We ran r2SCAN on Ca3YSn12 in P4/mmm, #123 and found that its ε′(633 nm) is -30 and its imaginary part of the dielectric function at 633 nm is 22.
We ran r2SCAN+rVV10 on Sr8AuSb5 in I-4, #82 and found that its number of electrons in occupied 5d states per Au atom is 9.9, its band center ε_5d − E_VBM of occupied Au states is -4.03 eV, its number of electrons in occupied 5s states per Sb atom is 1.8, its band center ε_5s − E_VBM of occupied Sb states is -8.00 eV, its number of electrons in occupied 5p states per Sb atom is 4.9 and its band center ε_5p − E_VBM of occupied Sb states is -1.10 eV.
We ran r2SCAN shifted to the HSE06 gap on Ba4SrAu2O8 in I4/mmm, #139 and found that its direct absorption onset at α = 1 μm⁻¹ is 3.73 eV, its calculated optical absorption onset relative to E_g is 0.94 eV, its direct absorption onset at α = 10 μm⁻¹ is 4.46 eV, its direct contribution to the absorption coefficient at 589 nm is 0.00 per μm and its ideal solar cell efficiency for a 0.5 μm thick absorber with direct absorption only is 1.0 %.
When Cs2TcI6 in Fm-3m, #225 is calculated with r2SCAN+rVV10, the T_ord (mean field) is 24 K, the Weiss temperature is -71 K, the energy span of the magnon dispersion is 8.2 meV and the maximum spin wave speed c_max is 7.1 km/s.
When Ca5Ga6O14 in Cmc21, #36 is calculated with HSE06, the calculated minimum direct band gap is 4.91 eV and the bandgap calculated with spin–orbit coupling (SOC) is 4.91 eV.
We ran r2SCAN+rVV10 on K4Ce3PuSe8 in R-3m, #166 and found that its magnetic moment per atom is 0.0 Bohr magnetons per atom.
When orthorhombic silver thiocyanate is calculated with HSE06, the calculated minimum direct band gap is 3.55 eV and the bandgap calculated with spin–orbit coupling (SOC) is 3.52 eV. When AgSCN (C2/c) is measured, the band gap is 3.4 eV (powder, nanostructure, diffuse reflectance).
When RaBeH4 in Ama2, #40 is calculated with r2SCAN, the electron effective mass along the a axis is 0.50 m0, the electron effective mass along b is 0.58 m0 and the electron effective mass along c is 0.65 m0.
We ran r2SCAN on TaGe2 in P6222 and found that its high-energy cut-off of the phonon spectrum is 32 meV.
We ran HSE06 on RbBaCuCl4 in P21/m, #11 and found that its calculated E_g is 4.4 eV.
We ran WC on the (100) facet of SrMgIn3 in I-4m2, #119 (9.3-Å-thick slab) (remark: doubtful) and found that its DOS within ~0.2 eV of E_F is 0.459 states/eV per atom.
We ran r2SCAN on the (10-10) facet of corundum-type Mg4Ta2O9 (outermost layer Mg2O2, subsurface O) and found that its outward shift δz of outer O atoms with respect to mid-slab is 0.00 Å and its outward shift δz of outer Mg atoms with respect to mid-slab is -0.26 Å.
We ran r2SCAN+D4 on GaSiSe in P63mc, #186 and found that its magnetic moment per atom is 0.0 Bohr magnetons per atom.
When Mn5Rh6Sn in Immm, #71 is calculated with r2SCAN, the Fermi-level DOS including spin-orbit effects is 0.43 per eV per atom.
When MgPt2Au in I4/mmm is calculated with r2SCAN, the ε″ (interband, 0.5 eV) is 33, the ε″ (interband, 0.75 eV) is 46, the ε″ (interband, 1 eV) is 38, the ε″ (interband, 1.25 eV) is 30, the ε″ (interband, 1.5 eV) is 24 and the ε″ (interband, 2 eV) is 15.
When Mg3VO4 in P2/c, #13 (ε_biax = -3.6% in the (100) plane) is calculated with r2SCAN+rVV10, the calculated E_g is 2.5 eV.